Computed values

When PtCu₂Al (space group P3̄m1) is calculated with PET-MAD-S 1.6 (machine-learned potential), the lowest zone-center optical phonon frequency (negative if imaginary) is 78.20 cm^-1.
When CsCl-type CaTl (space group Pm3̄m) (+1.12% shear, axes [001] and [110]) is calculated with LDA, the lowest zone-center optical phonon frequency (negative if imaginary) is 135.8 cm^-1.
We ran PET-OMat-S (machine-learned potential) on Sn₃TeSSe₄ (space group Cm) (remark: doubtful: it relaxed to a cell whose proportions differ from the given one's by over 8%) and found that its lowest zone-center optical phonon frequency (negative if imaginary) is 50.98 cm^-1.
When CsK₂P (space group Fm3̄m) is calculated with AM05, the lowest zone-center optical phonon frequency (negative if imaginary) is 67.34 cm^-1.
When CrB-type NbB (uniaxial strain ε = +1% along [010]) is calculated with PBE, the lowest zone-center optical phonon frequency (negative if imaginary) is 217.8 cm^-1.
We ran PBEsol on NbWC (space group P4/nmm) and found that its lowest zone-center optical phonon frequency (negative if imaginary) is 109.7 cm^-1, its phonon resistivity ρph perpendicular to c at T = 300 K is 25.89 micro-ohm cm, its phonon-limited electrical resistivity ρc at 300 K is 22.36 micro-ohm cm, its electron-phonon coupling constant λ is 0.894 and its 300 K electron mean free path is 4.140 nm.
We ran PET-OMat-S (machine-learned potential) on ScAuGa (space group P6₃mc) and found that its lowest zone-center optical phonon frequency (negative if imaginary) is 65.95 cm^-1.
When Ti2RuMo (space group P4/mmm) is calculated with LDA, the lowest zone-center optical phonon frequency (negative if imaginary) is 146.3 cm^-1.
We ran LDA on SnAs₂Se₂Te₂ (space group R3m) and found that its lowest zone-center optical phonon frequency (negative if imaginary) is 39.90 cm^-1.
When CaZn₅ (space group P6/mmm) is calculated with PBEsol, the lowest zone-center optical phonon frequency (negative if imaginary) is 75.35 cm^-1.
When AuBaAs (space group P-6m2) is calculated with PBEsol, the lowest zone-center optical phonon frequency (negative if imaginary) is 66.06 cm^-1.
When PbAl₇ (space group P4/mmm) is calculated with BLYP, the lowest zone-center optical phonon frequency (negative if imaginary) is -44.70 cm^-1.
We ran PBEsol on HfWMoC₃ (space group P3m1) and found that its lowest zone-center optical phonon frequency (negative if imaginary) is 72.83 cm^-1.
When ZrPdSi (space group F4̄3m) is calculated with PBEsol, the lowest zone-center optical phonon frequency (negative if imaginary) is 228.3 cm^-1, the lattice thermal conductivity (κxx + κyy + κzz)/3 at 300 K is 25.55 W/mK and the lattice thermal conductivity (κxx + κyy + κzz)/3 at 300 K with one isotope per element is 26.77 W/mK.
When β-cristobalite SiO₂ (space group I4̄2d) is calculated with PBEsol, the lowest zone-center optical phonon frequency (negative if imaginary) is 125.1 cm^-1.
When CaZn₂P₂ (space group P3̄m1) is calculated with PBEsol, the lowest zone-center optical phonon frequency (negative if imaginary) is 92.77 cm^-1, the lattice thermal conductivity (κxx + κyy + κzz)/3 at 300 K is 6.848 W/mK, the 300 K lattice thermal conductivity (LTC) transverse to the c axis is 7.774 W/mK, the κL along the c axis at 300 K is 4.997 W/mK and the lattice thermal conductivity (κxx + κyy + κzz)/3 at 300 K with one isotope per element is 7.071 W/mK. As measured, CaZn2P2 (P-3m1) has a thermal conductivity of 3.3 W/(m K) (295 K, experimental lattice thermal conductivity).